Computed values

- cubic ceria, under 2 GPa: rev-vdW-DF2 V/N 13.4 Å3/atom; vs measured: CeO2 (Fm-3m) at ambient pressure: volume 13.20 Å³/atom (diffraction)
- perovskite-type YRh$_{3}$B: r2SCAN V/N 14.6 Å3/atom; vs measured: volume 14.44 Å³/atom (diffraction)
- vanadium monoxide [Immm]: PBE+U V/N 10.4 Å3/atom; vs measured: VO (Fm-3m): volume 8.74 Å³/atom (diffraction)
- beta1-Cu$_{3}$Al, biaxial ε$_{∥}$ = +1.6%, (001) plane: AM05 V/N 12.0 Å3/atom
- Be4 O5 Zn1 [I$\bar{4}$m2]: r2SCAN V/N 7.7 Å3/atom
- ordered In$_{0.75}$Al$_{0.25}$N [Cm]: PBEsol V/N 14.1 Å3/atom
- wurtzite zinc sulfide [P6$_{3}$mc], starting from the wurtzite structure: PBE V/N 20.1 Å3/atom; vs measured: volume 19.81 Å³/atom (diffraction)
- GeP [P4/mmm]: r2SCAN+rVV10 V/N 17.7 Å3/atom; vs measured: GeP (C2/m): volume 20.75 Å³/atom (90 K, diffraction)
- Br1 F8 N1 [P2$_{1}$/m]: r2SCAN+D4 V/N 15.1 Å3/atom
- Ba1 Fe2 S4 [Imm2]: r2SCAN+rVV10 V/N 25.5 Å3/atom
- Lu1 N5 U4 [I4/mmm]: r2SCAN V/N 14.4 Å3/atom
- B2 Tc1 V1 [Imma]: r2SCAN V/N 9.3 Å3/atom
- NaCl-type yttrium monosulfide: SCAN V/N 21.0 Å3/atom; vs measured: volume 20.65 Å³/atom (diffraction)
- Ag1 Ba1 F1 Se1 [P4/nmm]: r2SCAN V/N 22.5 Å3/atom
- Mn1 Na1 S6 V2 [C2/m]: r2SCAN V/N 20.3 Å3/atom
- cesium hexafluorogermanate [P$\bar{3}$m1]: r2SCAN V/N 18.1 Å3/atom; vs measured: Cs2GeF6 (Fm-3m): volume 20.18 Å³/atom (diffraction)